Computed values

CeHf7O16 (P1) was studied in DFT (r2SCAN) (remark: signs depend on the cell's orientation), where its second-harmonic coefficient (d14) equals 1.17 pm/V, its second-harmonic coefficient (d32) equals -1.13 pm/V, its second-harmonic coefficient (d22) equals -1.00 pm/V and its second-harmonic coefficient (d33) equals 0.89 pm/V.
KPbP (#186) was studied in r2SCAN+rVV10, where its net moment equals 0.00 μB per atom.
Within r2SCAN+rVV10 shifted to the HSE06 gap, KAg2AsCl6 (#146) is found to have an onset of direct absorption at 1 per μm of 3.99 eV, a calculated onset above band gap of 0.03 eV, an onset of direct absorption at 10 per μm of 4.28 eV, a direct absorption at 589 nm of 0.00 per μm and an efficiency of an ideal solar cell 0.5 μm thick by direct absorption of 0.0 %.
Within r2SCAN+rVV10, Ta5B6 (010)/AlAs (110) is found to have a shortest distance across of 2.01 Å.
V_Bi⁰ in mullite-type Bi2Fe4O9 (Bi-rich) was studied in r2SCAN+U, where its defect formation energy equals 6.60 eV.
Within MACE-MPA-0 (machine-learned potential), K4In4As3P (#1) is found to have a volume of 31.6 Å³ per atom.
The (112) surface of NiZnAl4 (I41/amd) (no spin) was studied in DFT (r2SCAN), where its work function equals 4.31 eV.
Sc4PtZn3 (#47) was studied in DFT (r2SCAN), where its plasma frequency equals 3.67 eV, its rms Fermi velocity equals 4.04 ×10⁵ m/s, its resistivity times mean free path equals 16.3 ×10⁻¹⁶ Ω m², its lowest plasma frequency equals 2.86 eV, its highest plasma frequency equals 4.68 eV and its resistivity times mean free path along best axis equals 11.2 ×10⁻¹⁶ Ω m².
Within DFT (r2SCAN), Fe7Co (#12) is found to have a nearest neighbours (Fe–Co) of 2.44 Å and a nearest neighbours (Fe–Fe) of 2.45 Å.
Fr2MnCl4 (I4/mmm) was studied in hybrid DFT (HSE06), where its calculated least direct gap equals 5.39 eV and its calculated band gap with spin-orbit coupling equals 5.16 eV.
Within DFT (r2SCAN), an Al2PAs(11-20) slab (#166) (7.2 Å film) (remark: doubtful: the gap is so narrow that the bands may be crossed or inverted) is found to have a calculated smallest direct gap of 0.614 eV.
As measured, SrF2 (Fm-3m) has a zone-centre TO phonon of 219 cm⁻¹ (fluorite, F1u mode, infrared). cubic strontium fluoride was studied in BLYP, where its TO phonon at Γ equals 191 cm⁻¹.
Hole carriers in Ge2TeS (#11) was studied in HSE06+SOC, where its Seebeck coefficient at 300 K (doping 1e+18 per cm³) equals 391 μV/K, its Seebeck coefficient at 300 K (doping 1e+19 per cm³) equals 220 μV/K, its Seebeck coefficient at 300 K (doping 1e+20 per cm³) equals 150 μV/K and its Seebeck coefficient at 300 K (doping 1e+21 per cm³) equals 56 μV/K.
Within r2SCAN+rVV10 with HSE06 band edges, Br_S in hafnium trisulfide (HfS3) (#11) (site 2e at 0.74 0.25 0.45) (remark: further charges may be stable) is found to have a transition level above valence band (+1/0) of 1.87 eV and a transition level below conduction band (+1/0) of 0.10 eV.
Within HSE06+SOC, hole carriers in CuAsO3 (#148) (remark: The holes are so heavy that they may hop rather than move in bands, which the calculation assumes) is found to have a highest power factor over relaxation time (600 K) of 18 ×10¹⁰ W/(m K² s).
Within DFT (r2SCAN), Nb2CuAs (#11) is found to have a plasma frequency of 2.26 eV, a rms Fermi velocity of 3.13 ×10⁵ m/s, a resistivity times mean free path of 34.8 ×10⁻¹⁶ Ω m², a lowest plasma frequency of 1.95 eV, a highest plasma frequency of 2.44 eV and a resistivity times mean free path along best axis of 29.6 ×10⁻¹⁶ Ω m².
Within revTPSS, BaSr2InO (#123) is found to have a volume of 29.6 Å³ per atom.
N on C's site in Mg2C3 (C2/m) (site 4i at 0.2 0 0.24, in the growth that favours it most) was studied in r2SCAN with HSE06 band edges, where its formation energy with Fermi level at valence band top (charge +1) equals -0.23 eV and its formation energy with Fermi level at valence band top (charge -1) equals 3.64 eV.
VNiPt (#59) was studied in DFT (r2SCAN), where its interband ε2 (3 eV) equals 24 and its interband ε2 (5 eV) equals 8.6.
Within r2SCAN+rVV10, BaHfTe3 (#62) is found to have a bulk over shear modulus of 1.76, a longitudinal sound speed of 3.14 km/s, a transverse sound speed of 1.79 km/s, a mean sound speed of 1.99 km/s, a Debye temperature of 184 K and a minimum lattice thermal conductivity of 0.36 W/(m K).
Within r2SCAN+rVV10, Zr2Pt2Te3Se5 (#6) (-0.8% uniaxial strain along [010]) is found to have a lattice constant a of 6.683 Å, a lattice constant b of 3.822 Å, a lattice constant c of 12.02 Å, a density of 7.307 g/cm³, a mean distance to the nearest neighbour of 2.656 Å and a shortest distance from Pt to its first shell of neighbours of 2.567 Å.
aluminum nitride (AlN) (#216) (at 12 GPa) was studied in LAK, where its mean electron mass equals 0.38 electron masses.
Measurements on GaPO4 (C2221) find a volume of 13.89 Å³/atom (diffraction). low-cristobalite gallium phosphate was studied in DFT (r2SCAN), where its volume equals 14.0 Å³ per atom.
Within DFT (r2SCAN), the (103) surface of LaPd2Sb2 (P4/nmm) is found to have a work function of 4.13 eV.
SrMn2P2 (I4/mmm) (at 600 K) was studied in DFT (r2SCAN), where its frequency below which heat is carried (50%) equals 68 cm-1 and its frequency below which heat is carried (90%) equals 163 cm-1.
Within DFT (r2SCAN), the (111) surface of MgSc2O4 (Fd-3m) (ending in half a plane of Sc over Mg) is found to have a surface energy of 1.81 J/m².
Within DFT (r2SCAN), FeCo5Al4 (P4/mmm) is found to have a net moment of 0.56 μB per atom.
monolayer ZrS2 on Ta(111) was studied in r2SCAN+rVV10 with HSE06 band edges (remark: the sheet didn't stay whole; this method failed a lab check: a barrier's change between two contacts, against spectra), where its electron barrier equals 0.755 eV and its hole barrier equals 1.231 eV.
K2GePoO6 (#146) was studied in DFT (r2SCAN), where its electron density of states mass equals 0.69 m_e, its effective density of conduction states at 300 K equals 1.5e+19 per cm³, its distance to the next conduction band equals 4.07 eV, its hole mass equals 11 m_e, its hole density of states mass equals 27 m_e and its effective density of valence states at 300 K equals 3.5e+21 per cm³.
Mg2Zr2CuAgAu2 (#115) was studied in DFT (r2SCAN), where its plasma frequency equals 3.99 eV, its rms Fermi velocity equals 5.16 ×10⁵ m/s, its resistivity times mean free path equals 16.8 ×10⁻¹⁶ Ω m², its lowest plasma frequency equals 3.87 eV, its highest plasma frequency equals 4.04 eV and its resistivity times mean free path along best axis equals 16.5 ×10⁻¹⁶ Ω m².
CuZnF6 (P-31c) was studied in DFT (r2SCAN), where its site moments (Cu) equals 0.81 μB, its site moments (Zn) equals -0.10 μB and its site moments (F) equals 0.04 μB.
Within DFT (r2SCAN), Zr2Co17 (#166) is found to have a density of 8.59 g/cm³, a cohesive energy of 4.90 eV/atom and a states at Fermi level of 0.76 per eV per atom.